DFT results

Tl(H2S)(SH) (P-1) | HSE | calculated energy band gap: 3.0 eV
ZnCd3SSe2Te (Cm) | Stillinger-Weber (force field) | minimum optical phonon frequency ω_min at the Γ point (imaginary modes negative): 66.40 cm^-1
ZrTi6C2N5 (Cm), -1% uniaxial strain along [010] | r²SCAN | density of states within about 0.4 eV of the Fermi energy: 0.333 states/eV per atom | strain energy per atom: 1.681 meV per atom | longitudinal stress in uniaxial tension (+) or compression (−): -5.545 GPa
silicon-nitrogen glass (81 at.% Si and 19 at.% N, 2.563 g/cc) | r²SCAN (remark: a learned potential made the glass) | static dielectric constant: 16.000
L12 CoNi3 (Pm-3m) | r²SCAN | magnetic moment: 1.1 μ_B/atom; vs lab value: CoNi3 (alloy, Fm-3m): saturation moment per atom 0.9625 μB (magnetic induction)
nickel aluminum gallium silicide (Ni6AlGaSi4) (P6/mmm) | PBEsol+DMFT | long-time d-shell moment in the paramagnet (maximum over sites): 0.048 μ_B | maximum instantaneous local moment of a d shell: 0.970 μ_B | QP mass enhancement: 1.139
Ta deposited on SiGe(110) | r²SCAN with HSE06 band edges | n-type Schottky barrier height: 0.618 eV | p-type Schottky barrier height: 0.417 eV
V5Pt intermetallic (C2/m) | r²SCAN | reflectance at a wavelength of 450 nm: 56 % | reflectance at a wavelength of 550 nm: 58 % | reflectance at a wavelength of 633 nm: 64 % | reflectance at a wavelength of 650 nm: 65 %
magnesium gallium aluminum oxide (MgGaAlO4) (Imma), neutral vacant oxygen site, O-rich | r²SCAN | defect formation enthalpy ΔHf: 6.1 eV
Ca3Mg2Pt3In intermetallic (Amm2) | r²SCAN | calcium 3d density of states at the Fermi energy per eV per calcium atom: 0.28 | platinum 5d density of states at the Fermi energy per eV per platinum atom: 0.15 | indium 5s density of states at the Fermi energy per eV per indium atom: 0.069 | indium 5p density of states at the Fermi energy per eV per indium atom: 0.74
RbKH2 (R-3m) | r²SCAN shifted to the HSE06 gap | static index of refraction (electronic only): 1.59 | electronic part of the relative permittivity (εel): 2.54 | refractive index n (λ = 589 nm): 1.64 | optical anisotropy Δn in the long-wavelength limit: 0.001 | birefringence at a wavelength of 589 nm: 0.001 | Abbe number (νd): 17
Y2CI2 (R-3m) | r²SCAN+D3(BJ) | formation enthalpy: -1.4 eV/atom